Compound, Space group, System, Method, Remark, Result, measured
Ga3Co3O8, "R-3m, No. 166", -, DFT (r2SCAN), -, magnetic moment per atom 0.00 μB/atom, -
FrUP2O8, "P-3m1, No. 164", -, r²SCAN+U, -, electron band mass 4.00 m₀, -
pyrochlore Ru2In2O7, -, -, DFT (r2SCAN), -, computed lowest direct bandgap 0.45 eV, -
orthorhombic Ta3N5(110) with a scheelite-type CaZnF4(001) overlayer, -, -, r²SCAN+rVV10, -, ideal work of separation (W_sep) 1.12 J m-2; minimum atom–atom distance between film and substrate 1.91 angstrom; interface dipole -0.52 eV, -
MnGeS4, "C2/m, No. 12", -, r²SCAN+rVV10, -, energy above hull (E_hull) 58 meV per atom; cohesive energy 3.85 eV atom⁻¹; density ρ 3.71 g/cm³, -
Cu2Ca, "Imma, No. 74", -, hybrid DFT (HSE06), -, lowest q = 0 optical phonon frequency ν_opt (minus sign if imaginary) 96.47 cm⁻¹, -
Ti5Bi4Sr2O18, "Aea2, No. 41", -, hybrid DFT (HSE06), -, magnetic moment per atom 0.00 μB/atom, -
VIr3, Pm-3m, (221) surface, DFT (r2SCAN), -, γ_surf 3.07 J m-2, -
HgO, P3221, -, r²SCAN and r²SCAN+rVV10, signs depend on the cell's orientation, electrooptic constant r11 3.23 pm/V; electrooptic constant r41 -0.89 pm/V, -
AuSrGe, "P6_3/mmc, No. 194", -, DFT (r2SCAN), -, "L* 78; a* (CIELAB colour) -2; CIELAB b* (+ yellow, − blue) -3; chroma in the CIE L*a*b* colour space 3", -
Ti2MgS4, "C2, No. 5", -, DFT (r2SCAN), -, first-neighbor distance r(Ti–S) 2.42 angstrom; first-neighbor distance r(Mg–S) 2.50 angstrom, -
C14H11Br2N3O2, P-1, -, r²SCAN+rVV10, -, energy above hull (E_hull) 404 meV per atom; cohesive energy 4.91 eV atom⁻¹; density ρ 1.87 g/cm³, -
MoRb2S3, "P-1, No. 2", -, r²SCAN+rVV10 shifted to the HSE06 gap, -, refractive index at 589 nm in a direction 9° from the a axis 1.94; principal refractive index at 589 nm (39° from b) 2.13; refractive index at 33° from [001] at a wavelength of 589 nm 2.97, -
GaS, "P-6m2, No. 187", "Se_{S} center, 2i site, fractional coordinates 2/3, 1/3, 0.15, growth regime where this defect forms most readily", r²SCAN+rVV10 with HSE06 band edges, -, "E_f(q = 0, E_F = E_VBM) 0.04 eV", -
Ru2Ta2CN, "Pm, No. 6", -, vdW-DF-cx, doubtful: it includes the strain energy of another functional's geometry, formation energy per atom -0.25 eV atom⁻¹, -
Al4Cu2Ti3, "C2/m, No. 12", -, DFT (r2SCAN), -, C11 253 GPa; C12 72.6 GPa; C13 58.3 GPa; C22 260 GPa; C23 73.9 GPa; C33 245 GPa, -
InPd8, "I4/mmm, No. 139", -, DFT (r2SCAN), -, G 48.3 GPa; Young's modulus E 133 GPa; Poisson's ratio σ 0.37; density ρ 11.6 g/cm³; bulk modulus B 176 GPa; Ranganathan–Ostoja-Starzewski anisotropy index 1.7, -
γ-InSe, -, "Ir_{In} center (site 2 of 2), substituted fraction x = 1/14", rVV10, -, net spin magnetic moment per cell 2 μ_B; maximum site-projected spin moment 0.864 μ_B, -
Sn3PtS7Te, R3m, +2% uniaxial strain along [0001], hybrid DFT (HSE06), -, V/N 24.5 Å3/atom, -
BiAs, Fm-3m, -, G0W0 from r²SCAN, -, inelastic lifetime τ of 2 eV electrons in the G0W0 approximation 14.3 fs; inelastic mean free path of electrons at 2 eV from one-shot GW 27.0 nm; inelastic mean free path of electrons at 5 eV from one-shot GW 3.0 nm; inelastic lifetime τ of 2 eV holes in the G0W0 approximation 12.3 fs; G0W0 hole inelastic mean free path at 2 eV 16.2 nm, -
ordered AsGaS1.5Te1.5, "R3m, No. 160", -, TM, "doubtful: the average over energy may be far from the value at the Fermi level itself, and can even change the other way", electronic density of states near the Fermi level (within about 0.2 eV) 0.142 states/eV per atom, -
Ag4Zn3Al, I4/mmm, -, DFT (r2SCAN), -, V/N 15.7 Å3/atom, -
Ba4GeO, "C2/c, No. 15", -, DFT (r2SCAN), -, occupation n_5p per Ba atom 5.9; mean energy of the filled barium 5p states measured from the Fermi level -14.21 eV; occupation n_4s per Ge atom 1.8; mean energy of the filled germanium 4s states measured from the Fermi level -7.21 eV; occupation n_4p per Ge atom 4.2; mean energy of the filled germanium 4p states measured from the Fermi level -0.96 eV, -
Sn3Ti5, "P6_3/mcm, No. 193", -, DFT (r2SCAN), -, 1D u_rms(Ti) at 0 K 0.045 angstrom; 1D u_rms(Sn) at 0 K 0.035 angstrom, -
Si, Ia-3, -1.5% uniaxial strain along [001], SG4, "doubtful: differences from other cells or methods may come from unequal k-meshes, smearings or other settings; without LO-TO splitting", ω_max(Γ) 484 cm⁻¹, "unstrained Si (diamond cubic, Fd-3m): highest zone-centre phonon 520 cm⁻¹ (single crystal, micro-Raman)"
NiLaSi2, "Cmcm, No. 63", "V_{Ni}^{0} center, Ni-rich growth conditions", DFT (r2SCAN), -, formation energy before relaxation 2.27 eV; change in net magnetic moment 0.0 μ_B, -
GaP, -, Be_{Ga} center, hybrid DFT (HSE06), -, magnetic moment (q = -1) 0 μ_B, -
Pb2LiSbTe4, "P2/m, No. 10", -, hybrid DFT (HSE06), -, computed lowest direct bandgap 0.29 eV; bandgap calculated with spin–orbit coupling (SOC) 0.00 eV, -
Ni2TiSi2, "I4/mmm, No. 139", -, PET-OMat-S (machine-learned potential), -, lowest q = 0 optical phonon frequency ν_opt (minus sign if imaginary) 175.5 cm⁻¹, -
ordered AlP0.5As0.375Sb0.125, "P3m1, No. 156", "ε = -2.25% along [11-20], all other strain components zero", DFT (r2SCAN), -, lowest q = 0 optical phonon frequency ν_opt (minus sign if imaginary) 35.80 cm⁻¹, -
Ca4AgAu2, Cm, -, DFT (r2SCAN), -, occupation n_4d per Ag atom 9.9; mean energy of the filled silver 4d states measured from the Fermi level -5.15 eV; occupation n_5d per Au atom 9.8; mean energy of the filled gold 5d states measured from the Fermi level -4.88 eV, -
YCeC2Br2, "Cm, No. 8", -, r²SCAN+rVV10, -, formation energy per atom -1.27 eV atom⁻¹, -